{"formula": "CaAuZn2P2", "sg": "P63/mmc", "case": "wavelength: 633, thickness: 10", "xc": "PBEsol, for the best-conducting or the mean polarisation", "first plasmon energy E_p (best-conducting or mean polarisation) [eV]": 0.91}
{"formula": "lead hafnium oxide (PbHfO3)", "sg": "I4cm, #108", "xc": "r2SCAN with spin-orbit coupling", "r²SCAN band gap including spin–orbit coupling [eV]": 2.85, "measured": "PbHfO3 (perovskite, Pbam): band gap 3.4 eV (optical measurement)"}
{"formula": "AlVO4", "sg": "I-4", "xc": "r2SCAN meta-GGA", "ρ [g/cc]": 1.93, "formation energy ΔE_cp relative to the most competing phases [meV/atom]": 39, "cohesive energy [eV per atom]": 6.09}
{"formula": "AlCu2InO4", "sg": "C2/m, #12", "xc": "RPBE", "calculated bandgap [eV]": 0.7}
{"formula": "C4RuSc3", "sg": "Immm, #71", "xc": "a learned potential, harmonic, on a structure that the potential relaxed and DFT didn't", "MLIP-predicted lowest ω_opt(Γ) (< 0 if imaginary) [cm^-1]": 201, "ω_max(Γ) (MLIP, no LO-TO splitting) [cm^-1]": 1113, "lowest phonon frequency at cell-doubling wavevectors from a machine-learning potential (negative if imaginary) [cm^-1]": 17, "most negative phonon frequency (MLIP, 0 if no imaginary modes) [cm^-1]": 0, "highest phonon wavenumber calculated with a machine-learning force field [cm^-1]": 1113, "average phonon frequency from a machine-learning interatomic potential [cm^-1]": 418}
{"formula": "BrF2GeK", "sg": "Pnma, #62", "xc": "r2SCAN+rVV10", "ρ [g/cc]": 3.14, "formation energy ΔE_cp relative to the most competing phases [meV/atom]": 87, "cohesive energy [eV per atom]": 3.78}
{"formula": "Os2P2Rb", "sg": "I4/mmm, #139", "xc": "r2SCAN meta-GGA", "ρ(300 K) [micro-ohm cm]": 19}
{"formula": "BiLaNTh", "sg": "P4/nmm, #129", "xc": "r2SCAN meta-GGA", "formation enthalpy [eV per atom]": -1.4}
{"formula": "Mn2ScSe4Tl", "sg": "P-3m1, #164", "xc": "r2SCAN meta-GGA", "mean atomic volume [Å^3/atom]": 26}
{"formula": "InN4Sc2Y", "sg": "I-4m2, #119", "xc": "GGA-PBEsol", "lattice parameter along the a axis [angstrom]": 4.626, "cell parameter along the c axis [angstrom]": 9.233}
{"formula": "Lu7Y2Pd6Cu", "sg": "C2/m", "xc": "r2SCAN meta-GGA", "highest zone-centre vibrational wavenumber excluding the longitudinal-optical (LO) shift [cm^-1]": 167, "wavenumber of the softest optical phonon [cm^-1]": 19, "ν(Y) for oscillation in unison with its own images [cm^-1]": 120}
{"formula": "titanium diantimonide (TiSb2)", "sg": "I4/mcm, #140", "xc": "r2SCAN meta-GGA", "calculated bandgap [eV]": 0.0}
{"formula": "Li2ZrSb2", "sg": "P-3m1", "xc": "r2SCAN meta-GGA", "incompressibility [GPa]": 48}
{"formula": "La2O6SnZn", "sg": "P2_1/c, #14", "xc": "r2SCAN meta-GGA", "smallest principal value of the conduction-band effective mass tensor [m_0]": 0.45, "largest principal value of the conduction-band effective mass tensor [m_0]": 0.60, "conduction-band density of states effective mass [m_0]": 0.53, "splitting between the lowest and next conduction bands at the conduction band minimum [eV]": 1.43, "minimum interband spacing to the next-higher band over near-edge electron states [eV]": 1.32, "energy separation between the CBM and the opposite-spin conduction band edge [eV]": 0.00}
{"formula": "CuPdPtS3", "sg": "P-4m2, #115", "xc": "r2SCAN meta-GGA", "ρ [g/cc]": 6.99, "formation energy ΔE_cp relative to the most competing phases [meV/atom]": 14, "cohesive energy [eV per atom]": 4.18, "D(E_F) [per eV per atom]": 0.29}
{"formula": "K2Ni3S4", "sg": "Fddd, #70", "xc": "HSE06 hybrid DFT", "calculated bandgap [eV]": 2.2}
{"formula": "chalcopyrite GeSb2Zn", "xc": "r2SCAN+rVV10", "ρ [g/cc]": 5.65, "formation energy ΔE_cp relative to the most competing phases [meV/atom]": 15, "cohesive energy [eV per atom]": 2.86}
{"formula": "Cd7Pt2Zn", "sg": "R-3m, #166", "xc": "r2SCAN meta-GGA", "ρ [g/cc]": 8.80, "formation energy ΔE_cp relative to the most competing phases [meV/atom]": 19, "cohesive energy [eV per atom]": 2.29, "D(E_F) [per eV per atom]": 0.22}
{"formula": "Ca2GeNi", "sg": "Cmcm, #63", "xc": "r2SCAN meta-GGA", "formation enthalpy [eV per atom]": -0.5}
{"formula": "CsCl-type CaPd", "sg": "Pm-3m, #221", "xc": "GGA-PBEsol", "incompressibility [GPa]": 64}
{"formula": "LuPdGe", "sg": "P63mc", "xc": "GGA-PBE", "density of states N(E) averaged over approximately E_F ± 0.2 eV [states/eV per atom]": 0.528}
{"formula": "CaPd2Sn2", "sg": "P-4m2, #115", "xc": "GGA-PBEsol", "formation enthalpy [eV per atom]": -0.2}
{"formula": "BaBiCs", "sg": "Pnma, #62", "case": "element: Ba", "xc": "r2SCAN, harmonic", "r2SCAN wavenumber of the lowest Γ-point optical phonon (negative when imaginary) [cm^-1]": 29, "frequency of the top phonon branch at Γ at the r2SCAN level, ignoring LO-TO splitting [cm^-1]": 95, "softest cell-doubling zone-boundary phonon in r2SCAN (imaginary frequencies given as negative) [cm^-1]": 18, "largest imaginary phonon frequency (r2SCAN, given as negative, 0 if none) [cm^-1]": 0, "highest phonon frequency calculated with r2SCAN [cm^-1]": 104, "average phonon frequency (r2SCAN) [cm^-1]": 57}
{"formula": "TlLaCo2O6", "sg": "P21", "xc": "r2SCAN+U", "formation enthalpy [eV per atom]": -1.7}